Computed values

wurtzite ZnSe [P63mc], +1% uniaxial strain along [11-20] by DFT (PBEsol) (remark: doubtful) => static dielectric constant κ 10.0 [measured: unstrained ZnSe (F-43m): static permittivity 9.1 (unclamped)]
Mg3Te2S [Cc, monoclinic], +1.5% (001) biaxial strain, out-of-plane dimension fixed by r2SCAN meta-GGA => static dielectric constant κ 7.4
LiSiBO4 [I-4, tetragonal] by r2SCAN meta-GGA => static dielectric constant κ 5.9
Cs2NaRhI4Br2 [C2/m, monoclinic], cell parameters taken from Rb2NaRhI4Br2 by DFT (PBEsol) => static dielectric constant κ 7.6
wolframite-type MgMoO4 [P2/c, monoclinic] by r2SCAN+D3(BJ) => static dielectric constant κ 14.2 [measured: MgMoO4 (C2/m): static permittivity 7 (polycrystal, microwave measurement)]
SrSnB2S6 [R-3] by r2SCAN meta-GGA => static dielectric constant κ 14.3
YSc3O6 [P21/m, monoclinic] by r2SCAN meta-GGA => static dielectric constant κ 19.8
ordered CdS0.75Se0.25 [Cm, monoclinic] by DFT (PBEsol) (remark: doubtful) => static dielectric constant κ 10.0
CaGe3Se4 [P1, triclinic] by B3LYP => static dielectric constant κ 15.3
HfGeC6 [P63mc, hexagonal] by r2SCAN meta-GGA => static dielectric constant κ 12.1
InSe [Pnnm, orthorhombic] by r2SCAN and r2SCAN+rVV10 => static dielectric constant κ 18.4 [measured: InSe (phase not stated): static permittivity 10.6]
InGaSSe2 [Cc], -1.5% biaxial strain in the (010) plane by r2SCAN meta-GGA => static dielectric constant κ 10.9